| crystal | symmetry | system | functional | V/N [A^3/atom] | lab value |
|---|---|---|---|---|---|
| 1T-PdSe2 | P-3m1 | at 15 GPa | HSE12s | 17 | PdSe2 (Pbca) at ambient pressure: volume 21.20 Å³/atom (diffraction) |
| M-type LuTaO4 | C2/c | - | HSE06 | 12 | LuTaO4 (P2/c): volume 11.92 Å³/atom (diffraction) |
| ScPd2Au | P4/mmm | - | PBEsol | 16 | - |
| Hf3Ta3W2C8 | P2/m | - | PBEsol | 11 | - |
| NaBaMnCl6 | C2 | - | r²SCAN+U+rVV10 | 28 | - |
| TiIr2Al5 | I4/mmm | - | HSE12 | 15 | - |
| CaHfN2 | R-3m | - | PBEsol | 13 | - |
| CsTa3O6(SeO3)2 | P-3m1 | - | optB86b-vdW | 16 | volume 15.47 Å³/atom (293 K, diffraction) |
| Sc2Se3 | C2/m | - | PET-OMat-S (machine-learned potential) | 24 | - |
| Ti2NbMn2 | Cmcm | - | r2SCAN | 14 | - |
| chalcopyrite ZnSiAs2 | - | +1.2% uniaxial strain parallel to [001] | PET-MAD-S 1.6 (machine-learned potential) | 22 | - |
| NiMnSe4 | P2/m | - | r²SCAN+rVV10 | 20 | - |
| CaCuGa2Si | Imm2 | - | PET-OMat-S (machine-learned potential) | 18 | - |
| Sr16Y8Ta7NbO48 | I4/m | - | r2SCAN | 14 | - |
| Cu3Se2Cl | Cc | - | r2SCAN | 20 | - |
| rutile SnO2 | P4_2/mnm | - | LDA | 12 | volume 11.91 Å³/atom (diffraction) |
| LuAuS2 | R-3m | - | HSE06 | 26 | - |
| C13H9NOS | P2_1 | - | r²SCAN+rVV10 | 10 | - |
| ordered Mg0.75Cd0.25O | Pm-3m | - | r2SCAN | 11 | - |
| ScNbO4 | C2/m | +1.6% equibiaxial strain in (001) | r2SCAN | 14 | - |
| Rb2LiMnBr5 | Cmc2_1 | - | r²SCAN+U+rVV10 | 31 | - |
| CaMg2Rh | Pnma | - | PET-MAD-S 1.6 (machine-learned potential) | 22 | - |
| IrCoGe4 | P4/mmm | - | PBEsol | 16 | - |
| SnC | R-3m | - | r²SCAN+rVV10 | 16 | - |